## β-TiPt
r²SCAN results
density ρ: 12.77 g/cm³
decomposition energy ΔEd (compound minus competing phases): 171 meV per atom
atomisation energy per atom: 6.02 eV atom⁻¹
density of states at the Fermi energy: 1.24 per eV per atom

## zincblende AlAs in No. 216, uniaxial [001] strain of +0.5%
PBE+D3 results
remark: doubtful
calculated minimum direct energy gap: 1.905 eV
experimental value: unstrained AlAs (zincblende, F-43m): smallest direct gap 3.03 eV (300 K, excitonic gap, photoluminescence)

## Sr2VN3 in C2/c
HSE06 results
calculated Eg: 2.6 eV

## CsCoO2 in No. 33, transition: Néel
r2SCAN+U fit to orders, Monte Carlo results
antiferromagnetic ordering temperature T_N by total-energy mapping: 683 K
experimental value: CsCoO2 (Cmce): Néel temperature 423.7 K (by muon-spin relaxation)

## NaCuSnSe2 in No. 156
HSE06 results
mean atomic volume: 24 Å^3/atom

## ZnGa2 in No. 225
LDA results
remark: doubtful
mean Fermi velocity ⟨vF⟩: 13.56 10⁵ m/s

## rock-salt AgCl in Fm-3m
vdW-DF-cx results
density ρ: 5.78 g/cm³
decomposition energy ΔEd (compound minus competing phases): -22 meV per atom
experimental value: density 5.56 g/cm³ (cerargyrite, given as specific gravity)

## Na3GaP2 in No. 122
HSE06 results
calculated Eg: 1.7 eV

## Sr2PI in No. 166
HSE06 results
calculated Eg: 2.3 eV

## reidite (ZrSiO4) in I41/a
SCAN results
hole effective mass (harmonic mean over directions): 1.509 m₀

## wurtzite-derived Zn3MoN4
PBE results
density ρ: 5.81 g/cm³
decomposition energy ΔEd (compound minus competing phases): -47 meV per atom
atomisation energy per atom: 4.03 eV atom⁻¹

## TlCu3S2 in No. 12
r²SCAN results
mean atomic volume: 18 Å^3/atom

## chalcopyrite Ga0.5Al0.5As in No. 122
HSE06@PBE results
calculated minimum direct energy gap: 2.000 eV

## ordered YSb0.5As0.5 in No. 141
r2SCAN+rVV10 results
density ρ: 5.75 g/cm³
decomposition energy ΔEd (compound minus competing phases): 41 meV per atom
atomisation energy per atom: 5.21 eV atom⁻¹
density of states at the Fermi energy: 0.10 per eV per atom

## WC-type MoP, (10-10) in-plane biaxial strain of +3%
r²SCAN results
mean atomic volume: 15 Å^3/atom
experimental value: unstrained MoP (P-6m2): volume 14.35 Å³/atom (diffraction)

## ordered Hg0.5Zn0.5S in No. 160
rev-vdW-DF2 results
mean atomic volume: 23 Å^3/atom

## BaAu2Si2 in No. 139
PBEsol, at 300 K with vibrations results
V(300 K) from PBEsol including phonons: 20.93 Å^3/atom

## bcc Li, (111) in-plane biaxial strain of -2.25%
LDA results
density of states within about 0.2 eV of the Fermi energy: 0.490 states/eV per atom
mean Fermi velocity ⟨vF⟩: 8.122 10⁵ m/s
Drude plasma energy ħω_p averaged over directions: 6.734 eV
Drude ħω_p (ab-plane component): 6.778 eV
free-carrier plasma energy in the c direction: 6.644 eV
⟨ρλ⟩ (orientational average): 9.194 10⁻¹⁶ Ω m²
experimental value: unstrained Li (Im-3m): plasma energy 6.4 eV (Drude fit to optical data), plasma energy 6.4 eV (by fitting optical data)

## Co4Te3Se in Pmm2, double counting: fixed, kelvin: 600
PBEsol+DMFT at 600 K with a fixed double counting results
minimum of the magnetic-ion character at the VBM and at the CBM (DMFT, 0 if gapless or if the gap is set by a wide band): 0.0 %

## Mn5O6 in No. 12
r²SCAN results
formation enthalpy: -1.9 eV atom⁻¹

## anti-CdCl2-type Cs2O, pressurized to 1.5 GPa
PBEsol results
bulk modulus B0: 21 GPa

## LiFeCoGe in No. 119
r²SCAN results
magnetization M: 0.0 Bohr magnetons per atom

## pyrochlore Y2Ti2O7
PBE0 results
formation enthalpy: -3.5 eV atom⁻¹
experimental value: formation enthalpy -3874 kJ/mol (298 K)

## Zr2FeAl3 in No. 53, transition: Néel
PBE force theorem, Monte Carlo results
Néel temperature from the magnetic force theorem: 179 K